Computed values

cubic CaSe(100)/cubic Cu2O(110) by r2SCAN+rVV10 → minimum interfacial distance 2.26 Å
Sn2Ti4CN (space group P-3m1, trigonal) by r²SCAN → reflectivity (450 nm) 46 %, reflectivity (550 nm) 52 %, reflectivity (633 nm) 50 %, reflectivity (650 nm) 49 %
sodium zirconium tin selenide (Na2ZrSn3Se6) (space group C2/m, monoclinic) by r2SCAN+rVV10 → number of electrons in occupied 4d states per Zr atom 2.7, number of electrons in occupied 5s states per Sn atom 1.9, centroid of the occupied Sn 5s PDOS (E_VBM = 0) -6.16 eV, number of electrons in occupied 5p states per Sn atom 1.7, number of electrons in occupied 4p states per Se atom 4.7, centroid of the occupied Se 4p PDOS (E_VBM = 0) -3.24 eV
manganese zinc nitride (Mn2ZnN) (space group Cmcm, orthorhombic), double counting: fixed, bands: pbesol, kelvin: 600 by PBEsol+DMFT at 600 K with no U on the anions and a fixed double counting → relative DMFT spectral weight of the magnetic ions at the poorer gap edge (taken as 0 for no gap or a gap set by a wide band) 0.00 %
Ta2Ru5P (space group Pbam) by r²SCAN → formation enthalpy -0.48 eV/atom
Ba-Mg compound BaMg12 (space group I4/mmm, tetragonal), (100) facet, outermost layer a half layer of Mg, subsurface Mg and 4 Mg by r²SCAN → work function 3.76 eV
vanadium nickel germanide (VNiGe) (space group P21/m, monoclinic), (110) facet, 11.3-Å-thick slab by PET-OMat-S (machine-learned potential) → E_surf 1.86 J m⁻²
ScGe2SbTe5 (space group Cm) by optB88-vdW → lowest zone-center optical phonon frequency (negative if imaginary) -28.60 cm⁻¹
magnesium zinc fluoride (Mg2ZnF6) (space group Pnnm, orthorhombic) by r²SCAN → electron DOS mass mde 0.56 m_e, CB effective density of states at room temperature 1e+19 cm⁻³, E_CB2 − E_CB1 1.85 eV, effective mass of holes 11 m_e, DOS effective mass m*_DOS (holes) 18 m_e, Nv at room temperature 2e+21 cm⁻³
CaAu2S4O16 (space group C2/m, monoclinic), at a temperature of 600 K by r²SCAN → lattice thermal conductivity 1.4 W/(m K), lattice thermal conductivity without isotope scattering 1.4 W/(m K), κ_lat (grain size 100 nm) 1.3 W/(m K), phonon thermal diffusivity 0.56 mm²/s, isochoric heat capacity Cv 2.47 MJ/(m³ K), anharmonic phonon linewidth as a percentage of phonon frequency (weighted by heat capacity) 4.8
Ca4S3Cl2 (space group C2/m, monoclinic) by HSE06 → computed electronic band gap 4.04 eV
Ca2MgPt4Zn3 (space group P-4m2) by r²SCAN → formation enthalpy -0.79 eV/atom
cobalt iron silicide (Co2FeSi) (space group P4/mmm, tetragonal) by r²SCAN → formation enthalpy -0.30 eV/atom; vs experiment: Co2FeSi (Fm-3m): formation enthalpy -154 kJ/mol (powder, 298 K, high-temperature direct synthesis calorimetry)
Ca5Ag3/Si(001) metal-semiconductor junction by r²SCAN → γ_int -0.36 J m⁻²
V-W-Ru compound V6WRu5 (space group Cmmm, orthorhombic) by r²SCAN → average net Bader charge per V atom 1.06 e, average net Bader charge per W atom -0.63 e, average net Bader charge per Ru atom -1.14 e
barium calcium magnesium nitride (BaCa3Mg8N8) (space group P-3m1, trigonal) by an estimate of Ce³⁺'s light (PBEsol ΔSCF and a learned potential's force constants) → estimated Ce³⁺ Stokes shift 0.29 eV, predicted full width at half maximum of each of the two Ce³⁺ emission sub-bands at room temperature 221 meV
Au2RbPSe4 (space group I222, orthorhombic), biaxial ε∥ = +2.25%, (001) plane by HSE06 → electron effective mass m* 0.36 m_e
Ti-V-Fe-Co compound TiVFeCo (space group F-43m, cubic), point defect Co(V)^×, 32-site supercell, all Δμ = 0 relative to the elemental phases by PET-OMat-S (machine-learned potential) → defect formation enthalpy ΔHf 0.31 eV
Mg-Pt-Al compound Mg4Pt5Al (space group P4/mmm, tetragonal) by r²SCAN → dNN(Pt–Al) 2.61 Å, dNN(Mg–Pt) 2.73 Å
scandium iron germanide (ScFe3Ge2) (space group P6/mmm, hexagonal) by r²SCAN → average Bader volume per Sc atom 11.6 Å³, average Bader volume per Fe atom 14.0 Å³, average Bader volume per Ge atom 16.8 Å³
Hf-Au compound Hf5Au3 (space group P4/mmm, tetragonal) by r²SCAN → bulk modulus K 145 GPa
beryllium zinc sulfide (BeZn3S4) (space group R3m, rhombohedral), under uniaxial strain of +2.4% in the [1-100] direction, other dimensions fixed by PBEsol → ε(0) 9.0
4H-SiC–a-Tm0.8Ta0.2O1.7 interface by r²SCAN (remark: a learned potential made the glass) → density ρ of the insulating film 9.085 g/cm^3, ε∞ of the gate dielectric 3.958
Nb-Mn-Pd compound NbMnPd4 (space group C2/m, monoclinic) by r²SCAN → Nb 4d projected DOS at the Fermi level (states/eV per Nb atom) 1.14, Mn 3d projected DOS at the Fermi level (states/eV per Mn atom) 0.26, Pd 4d projected DOS at the Fermi level (states/eV per Pd atom) 0.27
magnesium zinc cadmium selenide (Mg4Zn3CdSe8) (space group C2, monoclinic), under uniaxial strain of +4.5% in the [001] direction by r²SCAN → average volume per atom 25.5 Å^3/atom
lanthanum niobium oxide (La3NbO7) (space group Cmcm, orthorhombic), (101) facet, outermost layer a half layer of O, subsurface O and O, from the bulk band edges by HSE06 → E_vac − E_VBM 6.65 eV
Sr4RhTi3O12 (space group C2/m) by HSE06 → computed electronic band gap 0.71 eV
HfAg2SeO6 (space group Fm-3m, cubic) by LDA (remark: doubtful: it includes the strain energy of another functional's geometry) → formation enthalpy -1.38 eV/atom
NbSi2/GaSb(110) metal-semiconductor junction by r2SCAN with HSE06 band edges (remark: this method failed a lab check: a barrier's change between two contacts on one III–V crystal; this method failed a lab check: a barrier's change between two nitrides or other such compounds on Si or Ge) → Schottky barrier height for electrons 0.42 eV, Schottky barrier height for holes 0.12 eV
Zr2MnPt (space group P4/mmm) by r²SCAN → Zr 4d projected DOS at the Fermi level (states/eV per Zr atom) 0.74, Mn 3d projected DOS at the Fermi level (states/eV per Mn atom) 0.57, Pt 5d projected DOS at the Fermi level (states/eV per Pt atom) 0.22
SrBi6O20P4 (space group P-1, triclinic), point defect N(O), 2i position, fractional coordinates 0.32, 0.91, 0.9 by r2SCAN with HSE06 band edges (remark: further charges may be stable) → (3+/1-) transition level above the valence band 1.62 eV, (3+/1-) transition level below the conduction band 3.31 eV
NiSbAs (space group P213, cubic) by r²SCAN → ρ 7.81 g/cm^3, ΔE vs. competing phases 38 meV per atom, E_coh 3.54 eV/atom, DOS at the Fermi level 0.27 per eV per atom